Computed values

According to r²SCAN+rVV10, VBSe3 (No. 148) has an energy above hull of 67 meV/atom, a cohesive energy of 4.41 eV/atom, a states at Fermi level of 0.47 per eV per atom, an unenhanced Sommerfeld coefficient of 5.60 mJ/(mol K²) and a density of 5.29 g/cm³.
At the r²SCAN+rVV10 level, Ba2BiSb2 (No. 71) shows an energy above hull of 0.0 meV/atom, a cohesive energy of 3.54 eV/atom, a states at Fermi level of 0.43 per eV per atom, an unenhanced Sommerfeld coefficient of 5.00 mJ/(mol K²), a density of 6.60 g/cm³ and a formation energy with spin-orbit coupling of -1.031 eV/atom.
According to r2SCAN meta-GGA, Zr2Ir2In (No. 127) has an energy above hull of 13 meV/atom, a cohesive energy of 6.42 eV/atom, a states at Fermi level of 0.51 per eV per atom, an unenhanced Sommerfeld coefficient of 6.05 mJ/(mol K²), a density of 11.94 g/cm³ and a formation energy with spin-orbit coupling of -0.805 eV/atom.
When ZrRe2 (P63/mmc) is measured, the Sommerfeld coefficient is 12.9 mJ/(mol K²) (at low temperatures, from the heat capacity, on a polycrystal). At the r2SCAN meta-GGA level, MgZn2-type ZrRe2 shows an energy above hull of 0.0 meV/atom, a cohesive energy of 7.34 eV/atom, a states at Fermi level of 0.76 per eV per atom, an unenhanced Sommerfeld coefficient of 5.37 mJ/(mol K²), a density of 14.78 g/cm³ and a formation energy with spin-orbit coupling of -0.423 eV/atom.
According to r²SCAN+rVV10, LaYAs (No. 139) has an energy above hull of 92 meV/atom, a cohesive energy of 5.01 eV/atom, a states at Fermi level of 0.69 per eV per atom, an unenhanced Sommerfeld coefficient of 4.92 mJ/(mol K²) and a density of 6.53 g/cm³.
According to r²SCAN+rVV10, NiPt5Se12 (No. 12) has an energy above hull of 13 meV/atom, a cohesive energy of 4.19 eV/atom, a states at Fermi level of 0.11 per eV per atom, an unenhanced Sommerfeld coefficient of 4.7 mJ/(mol K²), a density of 8.52 g/cm³ and a formation energy with spin-orbit coupling of -0.407 eV/atom.
At the r2SCAN meta-GGA level, Fe2Ni9Sn (P4/mmm) shows an energy above hull of 18 meV/atom, a cohesive energy of 4.65 eV/atom, a states at Fermi level of 0.54 per eV per atom, an unenhanced Sommerfeld coefficient of 15.2 mJ/(mol K²), a density of 9.17 g/cm³ and a formation energy with spin-orbit coupling of -0.113 eV/atom.
At the r2SCAN meta-GGA level, TaZn8 (No. 139) shows an energy above hull of 89 meV/atom, a cohesive energy of 2.16 eV/atom, a states at Fermi level of 0.40 per eV per atom, an unenhanced Sommerfeld coefficient of 8.46 mJ/(mol K²), a density of 9.01 g/cm³ and a formation energy with spin-orbit coupling of 0.036 eV/atom.
According to r2SCAN meta-GGA, MnPd5Al (No. 123) has an energy above hull of 88 meV/atom, a cohesive energy of 4.38 eV/atom, a states at Fermi level of 0.38 per eV per atom, an unenhanced Sommerfeld coefficient of 6.23 mJ/(mol K²) and a density of 9.44 g/cm³.
At the r2SCAN meta-GGA level, Sr2AuIn6 (No. 164) shows an energy above hull of 67 meV/atom, a cohesive energy of 2.84 eV/atom, a states at Fermi level of 0.45 per eV per atom, an unenhanced Sommerfeld coefficient of 9.63 mJ/(mol K²), a density of 7.26 g/cm³ and a formation energy with spin-orbit coupling of -0.472 eV/atom.
At the r2SCAN meta-GGA level, Ta3Rh4Pd (No. 51) shows an energy above hull of 77 meV/atom, a cohesive energy of 6.71 eV/atom, a states at Fermi level of 0.69 per eV per atom, an unenhanced Sommerfeld coefficient of 12.96 mJ/(mol K²), a density of 14.5 g/cm³ and a formation energy with spin-orbit coupling of -0.498 eV/atom.
At the r2SCAN meta-GGA level, Ta2VCr3 (R-3m) shows an energy above hull of 21 meV/atom, a cohesive energy of 5.21 eV/atom, a states at Fermi level of 0.56 per eV per atom, an unenhanced Sommerfeld coefficient of 7.92 mJ/(mol K²), a density of 11.28 g/cm³ and a formation energy with spin-orbit coupling of -0.036 eV/atom.
According to r2SCAN meta-GGA, Sc3Au4Ge2 (No. 189) has an energy above hull of 66 meV/atom, a cohesive energy of 4.48 eV/atom, a states at Fermi level of 0.36 per eV per atom, an unenhanced Sommerfeld coefficient of 7.56 mJ/(mol K²), a density of 10.58 g/cm³ and a formation energy with spin-orbit coupling of -0.773 eV/atom.
According to r2SCAN meta-GGA, Co2NiInC (P4/mmm) has an energy above hull of 147 meV/atom, a cohesive energy of 4.77 eV/atom, a states at Fermi level of 0.55 per eV per atom, an unenhanced Sommerfeld coefficient of 6.50 mJ/(mol K²) and a density of 8.95 g/cm³.
According to r2SCAN meta-GGA, Ta2Fe5GaB2 (No. 127) has an energy above hull of 148 meV/atom, a cohesive energy of 5.71 eV/atom, a states at Fermi level of 0.45 per eV per atom, an unenhanced Sommerfeld coefficient of 10.6 mJ/(mol K²), a density of 11.01 g/cm³ and a formation energy with spin-orbit coupling of -0.265 eV/atom.
At the r2SCAN meta-GGA level, Hf2GaN (No. 166) shows an energy above hull of 98 meV/atom, a cohesive energy of 6.25 eV/atom, a states at Fermi level of 0.32 per eV per atom, an unenhanced Sommerfeld coefficient of 3.04 mJ/(mol K²), a density of 11.9 g/cm³ and a formation energy with spin-orbit coupling of -1.163 eV/atom.
When PuGa3 (P63/mmc) is measured, the Sommerfeld coefficient is 199.2 mJ/(mol K²) (hexagonal, Ni3Sn type, linear fit below 10 K, in antiferromagnetic state, heat capacity) and the density is 9.48 g/cm³ (Ni3Sn type, X-ray). According to r2SCAN meta-GGA, PuGa3 (No. 194) has an energy above hull of 0.0 meV/atom, a cohesive energy of 3.41 eV/atom, a states at Fermi level of 0.67 per eV per atom, an unenhanced Sommerfeld coefficient of 6.32 mJ/(mol K²), a density of 9.65 g/cm³ and a formation energy with spin-orbit coupling of -0.466 eV/atom.
According to r2SCAN meta-GGA, Y2Cu3AuAl4 (P-4m2) has an energy above hull of 57 meV/atom, a cohesive energy of 4.30 eV/atom, a states at Fermi level of 0.43 per eV per atom, an unenhanced Sommerfeld coefficient of 10.1 mJ/(mol K²), a density of 6.34 g/cm³ and a formation energy with spin-orbit coupling of -0.541 eV/atom.
According to r2SCAN meta-GGA, LaNi3Cu (No. 74) has an energy above hull of 65 meV/atom, a cohesive energy of 4.53 eV/atom, a states at Fermi level of 0.58 per eV per atom, an unenhanced Sommerfeld coefficient of 6.85 mJ/(mol K²) and a density of 7.82 g/cm³.
At the r2SCAN meta-GGA level, IrGe2 (No. 140) shows an energy above hull of 152 meV/atom, a cohesive energy of 5.08 eV/atom, a states at Fermi level of 0.29 per eV per atom, an unenhanced Sommerfeld coefficient of 2.07 mJ/(mol K²), a density of 11.76 g/cm³ and a formation energy with spin-orbit coupling of -0.098 eV/atom.
According to r²SCAN+U, Ce3ZrO7 (No. 63) has an energy above hull of 6 meV/atom, a states at Fermi level of 1.14 per eV per atom, an unenhanced Sommerfeld coefficient of 29.5 mJ/(mol K²) and a density of 6.41 g/cm³.
According to r2SCAN meta-GGA, Y3Pt12Al (P4/mmm) has an energy above hull of 13 meV/atom, a cohesive energy of 6.22 eV/atom, a states at Fermi level of 0.66 per eV per atom, an unenhanced Sommerfeld coefficient of 25.0 mJ/(mol K²), a density of 16.49 g/cm³ and a formation energy with spin-orbit coupling of -0.923 eV/atom.
At the r2SCAN meta-GGA level, Ag7MgF12 (No. 148) shows an energy above hull of 103 meV/atom, a cohesive energy of 3.16 eV/atom, a states at Fermi level of 0.29 per eV per atom, an unenhanced Sommerfeld coefficient of 13.8 mJ/(mol K²) and a density of 4.11 g/cm³.
According to r2SCAN meta-GGA, LaRuGa (Pnma) has an energy above hull of 99 meV/atom, a cohesive energy of 4.86 eV/atom, a states at Fermi level of 0.56 per eV per atom, an unenhanced Sommerfeld coefficient of 3.93 mJ/(mol K²) and a density of 8.34 g/cm³.
At the r2SCAN meta-GGA level, NiIr2Se4 (Fd-3m) shows an energy above hull of 26 meV/atom, a cohesive energy of 4.49 eV/atom, a states at Fermi level of 0.52 per eV per atom, an unenhanced Sommerfeld coefficient of 8.61 mJ/(mol K²), a density of 9.48 g/cm³ and a formation energy with spin-orbit coupling of -0.340 eV/atom.
According to r²SCAN+rVV10, La3SbAsO (No. 11) has an energy above hull of 47 meV/atom, a cohesive energy of 5.71 eV/atom, a states at Fermi level of 0.40 per eV per atom, an unenhanced Sommerfeld coefficient of 5.64 mJ/(mol K²), a density of 5.84 g/cm³ and a formation energy with spin-orbit coupling of -2.148 eV/atom.
According to r2SCAN meta-GGA, IrAu8 (No. 139) has an energy above hull of 162 meV/atom, a cohesive energy of 3.67 eV/atom, a states at Fermi level of 0.53 per eV per atom, an unenhanced Sommerfeld coefficient of 11.34 mJ/(mol K²), a density of 19.06 g/cm³ and a formation energy with spin-orbit coupling of 0.149 eV/atom.
According to r2SCAN meta-GGA, Sr2Cu3AlGe4 (No. 115) has an energy above hull of 29 meV/atom, a cohesive energy of 3.85 eV/atom, a states at Fermi level of 0.30 per eV per atom, an unenhanced Sommerfeld coefficient of 7.1 mJ/(mol K²) and a density of 6.02 g/cm³.
At the r2SCAN meta-GGA level, PuMoN3 (P21/m) shows an energy above hull of 31 meV/atom, a cohesive energy of 5.63 eV/atom, a states at Fermi level of 0.13 per eV per atom, an unenhanced Sommerfeld coefficient of 1.50 mJ/(mol K²), a density of 8.37 g/cm³ and a formation energy with spin-orbit coupling of -0.984 eV/atom.
According to r2SCAN meta-GGA, Ta4Nb3Ru (P4/mmm) has an energy above hull of 39 meV/atom, a cohesive energy of 7.32 eV/atom, a states at Fermi level of 0.93 per eV per atom, an unenhanced Sommerfeld coefficient of 17.52 mJ/(mol K²), a density of 13.2 g/cm³ and a formation energy with spin-orbit coupling of -0.150 eV/atom.
At the r2SCAN meta-GGA level, Mg4MnPd15 (No. 123) shows an energy above hull of 7 meV/atom, a cohesive energy of 4.02 eV/atom, a states at Fermi level of 0.89 per eV per atom, an unenhanced Sommerfeld coefficient of 41.8 mJ/(mol K²) and a density of 9.60 g/cm³.
At the r2SCAN meta-GGA level, Ti5NbZn6 (Immm) shows an energy above hull of 14 meV/atom, a cohesive energy of 3.46 eV/atom, a states at Fermi level of 0.52 per eV per atom, an unenhanced Sommerfeld coefficient of 14.8 mJ/(mol K²) and a density of 6.51 g/cm³.